Reported measurements

CaLu2O4 (Pnma, 28 atoms per cell, diffraction) | lab-measured | conventional cell volume 372.1 Å³
Li2SrGeS4 (tetragonal, I-42m, 16 atoms per cell) | lab-measured | conventional cell volume 331.7 Å³